DFT results

Compound & Symmetry & System & experimental value & Functional & Result \\
\hline
Fr$_{2}$NaBi & P6$_{3}$/mmc, #194 & - & - & r²SCAN+rVV10 & electric field gradient V$_{zz}$ at Fr -2.75 ×10²¹ V/m²; electric field gradient asymmetry η at the francium nucleus 0.00; electric field gradient V$_{zz}$ at Na 1.62 ×10²¹ V/m²; electric field gradient asymmetry η at the sodium nucleus 0.00; modulus of the sodium nuclear quadrupole coupling e²Qq/h 4.08 MHz; Na NQR frequency ν$_{NQR}$ (highest line) 2.04 MHz \\
Ca4GaN & Cmcm & - & - & r²SCAN+rVV10 & maximum ρλ over the transport axes 169 ×10⁻¹⁶ Ω m²; spin polarization of the current 34 % \\
CF$_{4}$ & C2/c, #15 & - & - & HSE & theoretical VBM–CBM gap 12.16 eV \\
Bi$_{2}$Te$_{3}$(0001) [R$\bar{3}$m] deposited on GaP(111)B [F$\bar{4}$3m] & - & - & - & r²SCAN+rVV10 & interface separation energy 0.33 J/m2; minimum distance across the interface d$_{min}$ 2.70 Å \\
Ba$_{3}$Pt$_{7}$Sn$_{2}$ & R$\bar{3}$m, #166 & - & - & r²SCAN & maximum ρλ over the transport axes 42.1 ×10⁻¹⁶ Ω m² \\
scheelite LiGdF$_{4}$ & - & - & - & r²SCAN+D3 & unit-cell edge length a 5.182 Å; unit cell dimension c 10.936 Å \\
Ru$_{7}$Ir & Fmm2, #42 & - & - & MACE-MPA-0 (machine-learned potential) & bulk elastic modulus 370 GPa \\
Nb5W4Fe & P4/mmm & - & - & r²SCAN+SOC & μ$_{orb}$ of Fe (spins ∥ c) 0.072 μ_B; m$_{L}$(Fe) with spins along the a direction 0.070 μ_B \\
CaPt$_{3}$O$_{6}$ & Cmmm, #65 & electron transport & - & HSE06+SOC & maximum PF/τ at 300 K with a Seebeck coefficient of at least 100 μV/K in magnitude 9.9 ×10¹⁰ W/(m K² s) \\
SrThP$_{2}$S$_{8}$ & P4$_{2}$/mbc, #135 & - & - & r²SCAN+rVV10 & modulus of the thorium nuclear quadrupole coupling e²Qq/h 778 MHz; Th NQR frequency ν$_{NQR}$ (highest line) 233 MHz; electric field gradient V$_{zz}$ at P -1.83 ×10²¹ V/m²; electric field gradient asymmetry η at the phosphorus nucleus 0.39 \\
Sr2InSnO6 & P21/c & - & - & r²SCAN & ρ$_{calc}$ 6.08 g cm⁻³ \\
FrRb$_{4}$Br$_{5}$ & Immm, #71 & - & - & r²SCAN+SOC & valence-band spin splitting 0.00 meV; linear spin-splitting coefficient for holes 0.00 eV Å; spin-splitting energy ΔE (CB) 0.00 meV; spin-splitting parameter α of the conduction band 0.00 eV Å \\
Ba$_{2}$Ni$_{2}$Zn & Immm, #71 & - & - & r²SCAN & maximum ρλ over the transport axes 34.2 ×10⁻¹⁶ Ω m² \\
Ru$_{2}$MnSi & P4/mmm, #123 & - & - & r²SCAN+SOC & magnetocrystalline anisotropy K 0.86 MJ/m³; magnetocrystalline anisotropy (MCA) 0.27 meV per magnetic atom; magnetocrystalline anisotropy field μ₀H_A 3.1 T; magnetic hardness parameter √(K/(μ₀M_s²)) 1.50; theoretical (BH)_max 96 kJ/m³; spin magnetization 0.69 T \\
ScNiSb(100) [F$\bar{4}$3m] on a GaSb(100) [F$\bar{4}$3m] substrate, coincidence cell 2 & - & - & - & r²SCAN+rVV10 with HSE06 band edges & valence band offset of ScNiSb with respect to GaSb -0.0885 eV; conduction band offset of ScNiSb with respect to GaSb -0.343 eV \\
VCu7 & Fm-3m & - & - & r²SCAN & net magnetic moment μ 0.38 Bohr magnetons per atom \\
Ca$_{3}$PtSi$_{3}$ (010) & C2/m, #12 & outermost layer Ca$_{3}$PtSi$_{3}$, subsurface Ca$_{3}$PtSi$_{3}$ & - & r²SCAN & surface energy per unit area 1.18 J/m2 \\
ZnGaPS & R3m, #160 & - & - & r²SCAN & atomic volume 20.0 Å3/atom \\
Li2YbNb2O7 & Imm2 & - & - & r²SCAN & DOS at E$_{F}$ 0.45 per eV per atom \\
C$_{16}$H$_{13}$Cl & P$\bar{1}$, #2 & - & - & r²SCAN+rVV10 & 2p orbital population per C atom (occupied states) 3.1; 1s orbital population per H atom (occupied states) 0.7; normalized first moment of the occupied H 1s projected density of states about the VBM -5.92 eV; 3p orbital population per Cl atom (occupied states) 5.1; normalized first moment of the occupied Cl 3p projected density of states about the VBM -3.44 eV \\
CoGaV$_{3}$Se$_{8}$ & R3m, #160 & at 600 K & - & r²SCAN & a-axis κ$_{ph}$ within one 100 nm crystallite 2.0 W/m·K; grain-interior phonon thermal conductivity parallel to b at 100 nm grain size 2.0 W/m·K; c-axis lattice thermal conductivity of a single 100 nm grain 1.4 W/m·K \\
Cs$_{3}$AgMg$_{2}$Br$_{8}$ & P$\bar{3}$m1, #164 & - & - & r²SCAN+rVV10 shifted to the HSE06 gap & real part of the refractive index at 589 nm with the electric field perpendicular to c 1.74; refractive index n$_{c}$ at 589 nm 1.77 \\
WO3 & P6cc & - & WO3 (P21/c): volume 13.22 Å³/atom (diffraction) & HSE & atomic volume 14.2 Å3/atom \\
C$_{17}$H$_{23}$NO$_{4}$ & P1, #1 & - & - & r²SCAN+rVV10 & elastic tensor component C$_{11}$ 23.6 GPa; elastic tensor component C$_{12}$ 12.7 GPa; elastic tensor component C$_{13}$ 11.0 GPa; elastic tensor component C$_{22}$ 27.3 GPa; elastic tensor component C$_{23}$ 9.4 GPa; elastic tensor component C$_{33}$ 22.4 GPa \\
ZnIr$_{2}$Te$_{4}$ & Fd$\bar{3}$m, #227 & - & - & r²SCAN+rVV10 & heat of formation -0.32 eV per atom \\
Sr$_{2}$NiSn$_{6}$ & Amm2, #38 & - & - & r²SCAN & real part ε$_{1}$ of the complex permittivity for 633 nm light -1.2; ε$_{2}$ at 633 nm 16 \\
Hg$_{3}$Zn$_{4}$Se$_{7}$ & I$\bar{4}$m2, #119 & - & - & LDA & heat of formation -0.45 eV per atom \\
Mn$_{3}$CSb & R$\bar{3}$m, #166 & - & - & r²SCAN & decomposition energy ΔE$_{d}$ (compound minus competing phases) 51 meV atom⁻¹; density of states at the Fermi level 0.50 per eV per atom \\
Sr$_{4}$Hg$_{3}$Ga & Pmm2, #25 & - & - & LDA & electronic density of states near the Fermi level (within about 0.2 eV) 0.860 states/eV per atom \\
Nb$_{3}$Fe$_{8}$Ga & P3m1, #156 & - & - & r²SCAN & d ln M/d ln V 1.38; bulk modulus B 160 GPa \\
MgSiF$_{6}$ & R$\bar{3}$, #148 & - & - & r²SCAN & electron density-of-states effective mass 0.57 mₑ; N$_{C}$ (300 K) 1.1e+19 cm^-3; effective mass (holes) 10 mₑ; density of states effective mass of holes 18 mₑ; valence band effective density of states N$_{v}$ at 300 K 2e+21 cm^-3; energy separation between the two highest valence bands 0.00 eV \\
Zn$_{3}$InSb$_{3}$ & R$\bar{3}$, #148 & - & - & r²SCAN+rVV10 & modulus of the indium nuclear quadrupole coupling e²Qq/h 3.58 MHz; In NQR frequency ν$_{NQR}$ (highest line) 0.597 MHz; electric field gradient V$_{zz}$ at Sb -2.65 ×10²¹ V/m²; electric field gradient asymmetry η at the antimony nucleus 0.81; modulus of the antimony nuclear quadrupole coupling e²Qq/h 34.8 MHz; Sb NQR frequency ν$_{NQR}$ (highest line) 9.50 MHz \\